Calculated properties

bismuth indium telluride (BiIn3Te2) (I4/mmm, no. 139)
functional: r2SCAN
plasma energy ħω_p along a: 6.2 eV
c-axis plasma frequency: 4.4 eV

potassium aluminum thallium iodide (K2AlTlI6) (R3, no. 146)
functional: r2SCAN
minimum optical phonon frequency ω_min at the Γ point (imaginary modes negative): 28.97 1/cm
mean clamped-ion dielectric constant: 3.887
n_∞ (orientational average): 1.972

Fm-3m KCl(100) on I41/amd CaCrO4(110)
functional: r2SCAN+rVV10 with HSE06 band edges
barrier height for holes going from the film to the substrate: 0.689 eV
barrier height for electrons going from the substrate to the film: 3.72 eV

Ce4ReBr5 (C2/m)
functional: r2SCAN+U
Ce 5d contribution to N(E_F) in states per eV per Ce atom: 0.50
Ce 4f contribution to N(E_F) in states per eV per Ce atom: 0.11
Re 5d contribution to N(E_F) in states per eV per Re atom: 0.32
Br 4p contribution to N(E_F) in states per eV per Br atom: 0.039

Y2H2Br3Cl (P3m1, no. 156)
functional: r2SCAN+rVV10
calculated band gap: 4.1 eV

Na3Y2PuS6 (C2/m)
functional: r2SCAN shifted to the HSE06 gap
long-wavelength refractive index: 2.13
optical permittivity ε_opt: 4.52
real refractive index (589 nm): 2.20
long-wavelength Δn: 0.137
refractive-index anisotropy at 589 nm: 0.169
direct optical absorption onset E_onset at 1 μm⁻¹: 2.96 eV

MgAl2O4 (I41/amd), Pd substituting for Mg, 1 in 4
functional: r2SCAN
unit cell dimension a: 5.787 Å
lattice parameter c: 8.067 Å
mean dopant-site bond length (CN = 4): 2.063 Å
lattice volume change on a per-atom basis: 2.496 %

PbMg3TeSSe2 (Cm)
functional: evGW0@PBEsol
calculated band gap: 2.9 eV

paralstonite BaCa(CO3)2
functional: r2SCAN
bulk elastic modulus: 66 GPa
experimental value: bulk modulus 60 GPa (alstonite, earlier experiment)

LiAsN2 (I-42d, no. 122)
functional: diffusion Monte Carlo on cohesion (with LDA's fixed nodes, against r2SCAN)
DMC correction to the cohesive energy: 0.14 eV per atom

Fe-Rh compound Fe4Rh (C2/m, no. 12)
functional: r2SCAN
L* (CIELAB colour): 79
a*: 1
b*: 3
CIELAB chroma C*: 3

Ge2N2O (I4/mmm, no. 139)
functional: PBEsol
E_f: -0.4 eV per atom

zinc-blende ZnTe(110)/TiO2(101) (I41/amd) stack
functional: r2SCAN+rVV10
work of separation W_sep: 0.234 J/m^2
shortest distance across the interface: 2.84 Å
interfacial dipole: -0.283 eV

AlPSe (C2/m, no. 12)
functional: r2SCAN+rVV10
elastic modulus c11: 20.1 GPa
elastic modulus c12: 8.8 GPa
elastic modulus c13: 13.0 GPa
elastic modulus c22: 119 GPa
elastic modulus c23: 18.2 GPa
elastic modulus c33: 43.2 GPa

bismuth gallium oxide (Bi3GaO6) (P21/c, no. 14)
functional: LDA
calculated width of the largest electronic gap close to E_F: 2.057 eV
calculated HOMO-LUMO gap: 2.057 eV

MgTlBi (Pnma)
functional: r2SCAN+rVV10
E_above_hull: 0.0 meV atom⁻¹
crystal binding energy relative to isolated atoms: 2.44 eV per atom
crystal density: 8.19 g/cm^3
SOC-corrected formation energy: -0.160 eV per atom